| crystal | space group | functional | remark | result | experimental value |
|---|---|---|---|---|---|
| Li4FeO4 | P-1, No. 2 | DFT-HSE06 | - | sizes of the largest moments within atomic spheres (Fe) 3.06 μB; sizes of the largest moments within atomic spheres (O) 0.17 μB | - |
| Nd2Mo2O7 | I41/a, No. 88 | DFT-HSE06 | 4f moments left out | sizes of the largest moments within atomic spheres (Mo) 1.15 μB | Nd2Mo2O7 (Fd-3m): ordered moment 1.3 μB (for Mo, roughly, at 1.6 K, by neutron diffraction, on a single crystal) |
| Ba2Ir7O18 | P-1, No. 2 | DFT-HSE06 | - | sizes of the largest moments within atomic spheres (Ir) 0.65 μB; sizes of the largest moments within atomic spheres (O) 0.36 μB | - |
| C9H11Cu2N15 | P-1, No. 2 | DFT-HSE06 | - | sizes of the largest moments within atomic spheres (Cu) 0.70 μB | - |
| ZnInMoF6 | P312, No. 149 | DFT-HSE06 | - | sizes of the largest moments within atomic spheres (Mo) 1.76 μB | - |
| PdBr4Cl | P-1, No. 2 | DFT-HSE06 | - | sizes of the largest moments within atomic spheres (Pd) 0.49 μB; sizes of the largest moments within atomic spheres (Br) 0.20 μB | - |
| CsHg2F7 | Cmmm, No. 65 | DFT-HSE06 | - | sizes of the largest moments within atomic spheres (F) 0.33 μB; sizes of the largest moments within atomic spheres (Hg) 0.32 μB | - |
| RaCe2VO5 | Immm, No. 71 | DFT-HSE06 | - | sizes of the largest moments within atomic spheres (V) 1.98 μB; sizes of the largest moments within atomic spheres (Ce) 0.92 μB | - |